DFT results

formula	space group	case	functional	result	lab value
K3AuO	Pm-3m	-	DFT-r2SCAN	ΔH<sub>f</sub> -0.82 eV atom⁻¹	-
MoNiP<sub>2</sub>	P6<sub>3</sub>/mmc, #194	-	DFT-r2SCAN	hyperbolic bandwidth 0.00 eV; chroma C* 3; lightness index L* 75; CIE a* 2; color coordinate b* -2; lowest plasma energy E<sub>p</sub> over electric-field directions 3.34 eV	-
SrZn<sub>2</sub>Sb<sub>2</sub>	P-3m1, #164	-	DFT-HSE06	calculated band-gap energy 0.34 eV	band gap = 0.27 eV (polycrystal, thermal gap from the Seebeck maximum)
silver zinc pyrophosphate	P4<sub>2</sub>/mnm, #136	gap: own, wavelength: 486, thickness: 500	DFT-r2SCAN	calculated Kane energy at the minimum direct band gap 0.00 eV; refractive index at 486 nm 1.82; optical anisotropy Δn (486 nm) 0.017	-
InPd<sub>2</sub>Sb	P-6m2, #187	-	PET-MAD-S 1.6 (machine-learned potential)	Voigt–Reuss–Hill shear modulus 17.80 GPa; Hill-averaged Young's modulus 50.46 GPa; second-order elastic constant C<sub>11</sub> 111.9 GPa; second-order elastic constant C<sub>12</sub> 107.9 GPa; second-order elastic constant C<sub>13</sub> 80.89 GPa; second-order elastic constant C<sub>33</sub> 150.9 GPa	-
Zn<sub>4</sub>SbPI<sub>2</sub>	I-4, #82	-	evGW0	calculated band-gap energy 2.74 eV	-
tungsten mononitride	P6<sub>3</sub>mc, #186	-	PET-OMat-S (machine-learned potential)	ΔH<sub>f</sub> -0.17 eV atom⁻¹	WN (phase not stated): formation enthalpy = -24 kJ/mol
inverse spinel nickel ferrite	Imma, #74	double counting: following, kelvin: 600	PBEsol+DMFT at 600 K, paramagnetic	DMFT gap in the paramagnetic phase 4.2 eV; maximum persistent local magnetic moment along one axis in the paramagnetic state (DMFT) 4.7 μB; maximum instantaneous local moment along a single axis (DMFT) 4.76 μB	-
copper(I) telluride	P-3m1, #164	-	DFT-r2SCAN	crystallographic density D<sub>x</sub> 7.19 g/cm³; E<sub>coh</sub> 3.40 eV atom⁻¹; density of states at the Fermi level 0.129 per eV per atom	Cu2Te (hexagonal, P6/mmm): density = 7.27 g/cm³; Cu2Te (phase not stated): cohesive energy = 3.18 eV per atom (heats of formation)
YScTeSe	R3m, #160	-	DFT-r2SCAN	ΔH<sub>f</sub> -1.66 eV atom⁻¹	-
K<sub>3</sub>Au<sub>2</sub>O<sub>4</sub>	Cmcm, #63	-	DFT-r2SCAN	crystallographic density D<sub>x</sub> 5.60 g/cm³; formation energy with respect to competing phases 53 meV per atom; E<sub>coh</sub> 3.27 eV atom⁻¹	-
TaTe5	Cmcm	-	DFT-PBE	crystallographic density D<sub>x</sub> 6.54 g/cm³; formation energy with respect to competing phases 34 meV per atom; E<sub>coh</sub> 3.54 eV atom⁻¹; density of states at the Fermi level 0.47 per eV per atom	-